## cadmium(II) selenide (CdSe) (P6₃/mmc)
LDA results
average volume per atom: 22.0 Å3/atom
observed: CdSe (P63mc): volume 28.05 Å³/atom (diffraction)

## Hf3Sb2 (R-3m)
MACE-MPA-0 (machine-learned potential) results
average volume per atom: 24.2 Å3/atom

## LuTaRu4Sn2 (P4/mmm)
r2SCAN results
average volume per atom: 16.4 Å3/atom

## C₄HfSiTi₆ (P-6m2)
r2SCAN results
average volume per atom: 12.8 Å3/atom

## lithium metatantalate (LiTaO₃) (Pnma)
r2SCAN results
average volume per atom: 10.1 Å3/atom
observed: LiTaO3 (R3c): volume 10.57 Å³/atom (293 K, diffraction)

## LaNi₂Th (P2₁/m)
r2SCAN results
average volume per atom: 22.2 Å3/atom

## MgSe₂Te₄Zn₅ (P3m1), +1.2% biaxial strain in the (0001) plane
PBEsol results
average volume per atom: 27.2 Å3/atom

## Ba3Pd2Sb3 (Cmcm)
r2SCAN+rVV10 results
average volume per atom: 30.4 Å3/atom

## F₂IK (R-3m)
r2SCAN results
average volume per atom: 25.8 Å3/atom

## Ag₂LiSbSe₄ (P-42m)
AM05 results
average volume per atom: 33.1 Å3/atom

## Ba₄BrI₄P (C2/m), +1.6% biaxial strain in the (100) plane
r2SCAN results
average volume per atom: 47.8 Å3/atom

## CaGeTe₂ (R-3m), at 2 GPa
LDA results
average volume per atom: 26.9 Å3/atom

## GaInSTe (P-3m1), -0.5% biaxial strain in the (0001) plane
PET-MAD-S 1.6+D3(BJ) (machine-learned potential) results
average volume per atom: 27.8 Å3/atom

## Pd₅Pt (P-6m2)
LDA results
average volume per atom: 14.3 Å3/atom

## As₂CaFeZn (P4/nmm)
r2SCAN results
average volume per atom: 19.5 Å3/atom

## AsSbSr₄ (P4/mmm)
r2SCAN+rVV10 results
average volume per atom: 36.4 Å3/atom